Simulation summary

We ran r2SCAN with independent particles and HSE06's gap, at long wavelengths on BaB2O3F2 (P31m, trigonal) (gap: HSE06, wavelength: 589, thickness: 500) and found that its index of refraction n(λ → ∞) at the independent-particle level is 1.63 and its independent-particle birefringence Δn in the long-wavelength limit is 0.009.

When Ba3GaO3(BO3) (P-3, trigonal) (NM calculation) is calculated with r2SCAN+U, the theoretical electronic band gap is 3.34 eV.

When Cs2ScAlS4 (C2/c, monoclinic) (gap: HSE06, wavelength: 589, thickness: 500) is calculated with r2SCAN with independent particles and HSE06's gap, at 589 nm, the refractive index at 589 nm (for photon energies below the direct gap) is 2.03 and the refractive-index anisotropy Δn at 589 nm (when below the direct energy gap) is 0.024.

We ran r2SCAN+U+rVV10 on MnTi2Br6 (C2/m, monoclinic) and found that its E_f is -1.40 eV/atom.

When WMoB (P3m1, trigonal) (lattice parameters set to WMoC values) is calculated with r²SCAN, the bulk resistivity × MFP, basal plane is 12.08 10⁻¹⁶ Ω m² and the ρλ along the c-axis is 7.776 10⁻¹⁶ Ω m².

When Sr2Pb2TeBr6 (Imm2, orthorhombic) is calculated with HSE06 with spin-orbit coupling, the conduction-band-edge spin splitting calculated with HSE06 is 195 meV, the HSE06+SOC band gap is 2.24 eV, the HSE06 spin splitting at the valence band maximum is 230 meV, the Rashba parameter at the conduction band minimum (HSE06) is 1.09 eV Å, the difference between the minimum direct gap and the fundamental gap (HSE06+SOC) is 0.13 eV and the valence-band-edge valley splitting calculated with HSE06 is 230 meV.

Experiment gives Hg2SO4 (P2/c) a formation enthalpy of -740 kJ/mol (298.15 K, CODATA evaluation of measurements). When dimercury sulfate (Hg2SO4) (P1, triclinic) is calculated with r2SCAN+rVV10, the E_f is -1.04 eV/atom.

When ScReSi (P-62m) is calculated with r²SCAN, the bulk modulus is 185 GPa.

Experiment gives MgCu2 (C15, Fd-3m) a Debye temperature of 336 K (from elastic constants). We ran PET-OMat-S (machine-learned potential) on MgCu2 (P6/mmm) and found that its second-order elastic constant C44 is 26.84 GPa, its VRH Poisson's ratio is 0.323, its speed of sound (longitudinal, polycrystalline) is 4.613 km/s, its polycrystalline transverse sound velocity is 2.359 km/s and its θD from elastic constants is 323.0 K.

When NaSnSb (R-3m, rhombohedral) is calculated with r²SCAN, the net magnetic moment μ is 0.00 μB per atom.

When Ta2VN3 (P-62m, hexagonal) is calculated with PBEsol, the volumetric mass density is 11.81 g/cm³, the average nearest-neighbor distance is 1.992 Å, the a-axis length is 5.081 Å, the c-axis lattice parameter is 2.861 Å and the mean bond length between the V site and its 3 nearest neighbours is 1.917 Å.

We ran HSE06 on cubic elpasolite Cs2KYF6 and found that its theoretical direct band gap is 8.61 eV, its volumetric mass density is 3.91 g/cm³ and its E_hull (compound itself excluded from the hull) is -16 meV atom⁻¹.

When NaZnGe (P4/nmm) is calculated with PBEsol, the volumetric mass density is 4.485 g/cm³, the average nearest-neighbor distance is 2.726 Å, the a-axis length is 3.982 Å, the c-axis lattice parameter is 7.519 Å and the mean bond length between the Zn site and its 8 nearest neighbours is 2.700 Å.

We ran LDA on aluminum orthoniobate (AlNbO4) (P2_1, monoclinic) (remark: doubtful: it includes the strain energy of another functional's geometry) and found that its E_f is -3.09 eV/atom.

We ran HSE06 on CsSr2Br4Cl (I4/mcm) and found that its theoretical electronic band gap is 5.96 eV.

We ran PET-OMAD-S (machine-learned potential) on ordered Sn0.875Ge0.125 (P-43m, cubic) and found that its E_f is 0.02 eV/atom.

We ran HSE06 on LiSbS2 (R-3m, rhombohedral) and found that its theoretical electronic band gap is 1.44 eV.

We ran r²SCAN on BaAgSi (Immm, orthorhombic) and found that its E_f is -0.38 eV/atom.

We ran LDA on Tl6ClBr5 (C2/m, monoclinic) and found that its theoretical minimum direct band gap is 1.698 eV.

When a 2D slab of CuSbPCl (P3m1, trigonal) (layer count 4) is calculated with SevenNet-0+D3(BJ) (machine-learned potential), the cleaving energy is 0.62 J/m^2.

When Ho5Tl3 (C2/m) is calculated with PBEsol, the Allen–Dynes logarithmic average frequency is 6.5 meV, the intrinsic London penetration depth is 157 nm, the superconducting coherence length in the clean limit is 54 nm, the superconducting gap anisotropy on the Fermi surface is 38 % and the electron–phonon coupling constant times mean square phonon energy is 50 meV².

When 2H-carborundum ((10-10) biaxial strain, ε∥ = +1%, ε⊥ = 0) is calculated with PBEsol, the average nearest-neighbor distance is 1.891 Å, the minimum first-shell coordination distance d_min of Si is 1.891 Å and the first-shell Si bond distance (max.) is 1.914 Å.

When Cu6B24S13 (F23, cubic) is calculated with r2SCANh, the E_f is -0.41 eV/atom.

We ran RPBE on Al3P2Sb (I-4m2, tetragonal) ((001) biaxial strain, ε∥ = +1.6%, ε⊥ = 0) (remark: doubtful) and found that its hole effective mass (harmonic mean over directions) is 0.281 m_e.